[r2SCAN+rVV10] cubic BaO(100) grown on tetragonal ThOS(001): interface separation energy = 0.527 J/m², shortest distance across the interface = 3.22 Å, interface dipole potential step ΔV = -1.37 eV
[G0W0@r2SCAN] LiBiS2 (R-3m, #166), atoms: as cut: calculated Eg^G₀W₀ = 2.17 eV
[r2SCAN+rVV10] Na3LiU3Se8 (R-3m): conduction-band effective mass = 6.40 m_0
[r²SCAN] La3Ni3Ru (C2/m, #12): mean Bader basin volume V_Bader of La = 23.5 Å³, mean Bader basin volume V_Bader of Ni = 19.8 Å³, mean Bader basin volume V_Bader of Ru = 22.9 Å³
[r2SCAN+rVV10 with HSE06 band edges] BiInS3 (P21/m, #11), N_S center, Wyckoff site 2e at 0.75, 0.25, 0.48, growth conditions giving the lowest defect formation energy: defect formation energy of the +3 charge state for EF at the valence band edge = 1.71 eV, defect formation energy of the +2 charge state for EF at the valence band edge = 2.39 eV, defect formation energy of the +1 charge state for EF at the valence band edge = 3.31 eV, defect formation energy of the -1 charge state for EF at the valence band edge = 3.83 eV
[r2SCAN+rVV10] C18H15Cl2N3O2 (P-1, #2): N 2p PDOS per atom integrated over occupied states = 3.1, normalized first moment of the occupied N 2p projected density of states about the VBM = -5.44 eV, Cl 3p PDOS per atom integrated over occupied states = 5.1, normalized first moment of the occupied Cl 3p projected density of states about the VBM = -3.49 eV
[r²SCAN] Sc2FeSn6 (Cmmm): magnetic moment = 0.0 Bohr magnetons per atom
[r2SCAN+rVV10] ordered Zr0.75Ti0.25O2 (I-42m, #121): magnetic moment = 0.0 Bohr magnetons per atom
[r2SCAN+U] EuMoF6 (R-3): average partial charge on europium by Bader partitioning = 2.22 e, average partial charge on molybdenum by Bader partitioning = 2.32 e, average partial charge on fluorine by Bader partitioning = -0.76 e
[r2SCAN with HSE06 band edges] Li2PdO2 (Immm), N on O's site: ZPL (h⁺ capture at q = -1) = 2.16 eV, Franck–Condon relaxation energy on hole trapping by the -1 charge state = 0.48 eV, average phonon energy for hole capture in charge state -1 = 71 meV, lower bound to the Huang-Rhys S factor for hole capture at a centre in charge state -1 = 6.8, classical activation energy for non-radiative capture of a hole by the defect with charge -1 = 1.46 eV, emission maximum assuming radiative hole capture by a center of charge -1 = 1.68 eV
[BLYP+U] AlVO4 (F-43m, #216), +2% equibiaxial strain in (001) (remark: without LO-TO splitting): highest-frequency Γ mode without LO–TO splitting = 984 cm⁻¹
[HSE06 + spin-orbit coupling] SrCl2·6H2O (P321, #150), n-type conduction: Seebeck coefficient at 600 K and a carrier concentration of 1e+18 cm⁻³ = -484 uV/K, Seebeck coefficient at 600 K and a carrier concentration of 1e+19 cm⁻³ = -289 uV/K, Seebeck coefficient at 600 K and a carrier concentration of 1e+20 cm⁻³ = -117 uV/K
[HSE] BSeF (R3m, #160): electronic dielectric constant = 4.34, index of refraction = 2.08, birefringence δ = 0.695, reflectance in the transparent region below the gap = 0.123, high-frequency polarizability α∞ = 5.98 Å³ per formula unit
[B1WC] MgTe (P42/mnm, #136), at a pressure of 4 GPa: calculated band-gap energy = 1.3 eV [expt.: MgTe (phase not stated) at ambient pressure: band gap = 3.49 eV]
[r²SCAN] Ba4LaBi3O12 (Im-3m, #229): ρ = 7.33 g cm⁻³
[r2SCAN+U] 8H-BaMnO3: magnetic moment = 0.0 Bohr magnetons per atom
[HSE06 + spin-orbit coupling] Ba2BiSbO6 (Fm-3m), holes: Seebeck coefficient at 300 K and a carrier concentration of 1e+18 cm⁻³ = 598 uV/K, Seebeck coefficient at 300 K and a carrier concentration of 1e+19 cm⁻³ = 401 uV/K, Seebeck coefficient at 300 K and a carrier concentration of 1e+20 cm⁻³ = 213 uV/K, Seebeck coefficient at 300 K and a carrier concentration of 1e+21 cm⁻³ = 59 uV/K
[r2SCAN with HSE06 band edges] Hf2Ga3/4H-SiC(0001) Schottky contact (remark: this method failed its lab check): n-type Schottky barrier height = 1.04 eV, p-type Schottky barrier height = 2.10 eV
[r2SCAN+rVV10] CaMn2O4 (Pbcm, #57): spin magnetic moment of Mn = 3.17 μB [expt.: ordered moment = 3.6 μB (orthorhombic, for Mn, 4.2 K)]
[r2SCAN+rVV10] Os(0001) on W-ended WC(0001) (tungsten carbide structure): work of interfacial separation per unit area = 6.19 J/m², work of adhesion Wad (at most 2γ_metal) = 6.19 J/m², contact angle = 46 °, interface distance d_int = 2.27 Å
[r²SCAN] La3Co4Si4 (Immm, #71): g(EF) = 0.70 per eV per atom
[r²SCAN] Na2LiAlP2 (Cmce, #64), at T = 300 K: κL ∥ a (within one 100 nm grain) = 3.4 W m⁻¹ K⁻¹, κL along b in a single 100 nm grain = 1.8 W m⁻¹ K⁻¹, c-axis lattice thermal conductivity of a single 100 nm grain = 3.2 W m⁻¹ K⁻¹
[r2SCAN + spin-orbit coupling] B6P (R-3m, #166), n-type conduction: maximum PF/τ at 300 K = 11 ×10¹⁰ W/(m K² s), maximum PF/τ at 600 K = 30 ×10¹⁰ W/(m K² s), maximum PF/τ at 900 K = 57 ×10¹⁰ W/(m K² s)
[r²SCAN] Ga3O3(AsO4) (R3m, #160): mean Bader basin volume V_Bader of Ga = 7.9 Å³, mean Bader basin volume V_Bader of As = 7.4 Å³, mean Bader basin volume V_Bader of O = 13.7 Å³
[r²SCAN] Ni8AlSi2 (Immm, #71): ħω_p (intraband, unscreened) = 3.68 eV, smallest eigenvalue of the unscreened plasma frequency tensor = 3.07 eV, ħω of the lowest plasmon = 18.86 eV, −ε1/ε2 at 633 nm = 0.63, solar energy absorption of an opaque layer = 35 %, daylight transmittance of a 10 nm film = 28 %
[r2SCAN+rVV10] amorphous yttrium silicon boron aluminum oxide (Si/(Y+Si+B+Al) = 0.3, B/(Y+Si+B+Al) = 0.27, Al/(Y+Si+B+Al) = 0.08) (remark: a learned potential made the glass): mass density = 3.65 g cm⁻³
[r²SCAN] Sc4Au2O (I4/mmm): cell volume per atom = 18 Å³ per atom
[PBEsol+SOC] Rb2PbCl6 (Fm-3m, #225): cell volume per atom = 30 Å³ per atom [expt.: volume = 29.63 Å³/atom (diffraction)]
[r²SCAN] Rb2BiNbO6 (Fm-3m), (210) surface: surface ionization energy = 4.9 eV
[r2SCAN+rVV10] AgIn5Te4Se4 (P-42m, #111): distance to the convex hull = 11 meV per atom, E_coh = 3.16 eV atom⁻¹, ρ = 5.65 g cm⁻³, E_form (SOC) = -0.503 eV atom⁻¹
[LDA] Hf4ZnInN2 (P-6m2, #187): cell volume per atom = 15 Å³ per atom
[r²SCAN] Ti2WIn (P4/mmm): K0 = 145 GPa